{"formula": "SnHgSe₂", "sg": "R3m", "xc": "PBEsol", "volume [Å³/atom]": 24}
{"formula": "Ag₃Po₂", "sg": "P4̄2₁m", "xc": "r²SCAN", "volume [Å³/atom]": 27}
{"formula": "LaRuNAs", "sg": "P4/nmm", "xc": "optB86b-vdW", "volume [Å³/atom]": 17}
{"formula": "BiTh₂N₂", "sg": "I4/mmm", "observed": "volume = 22.62 Å³/atom (diffraction)", "xc": "r²SCAN", "volume [Å³/atom]": 23}
{"formula": "W2IrPtNi2", "sg": "P4mm", "xc": "PET-OMat-S (machine-learned potential)", "volume [Å³/atom]": 14}
{"formula": "Y13Co2", "sg": "P-1", "xc": "r²SCAN", "volume [Å³/atom]": 31}
{"formula": "AuCl6F2", "sg": "P-1", "xc": "r2SCAN+rVV10", "volume [Å³/atom]": 22}
{"formula": "ordered Zn₀.₇₅Cd₀.₂₅S", "sg": "P4̄3m", "xc": "SevenNet-l3i5 (machine-learned potential)", "volume [Å³/atom]": 22}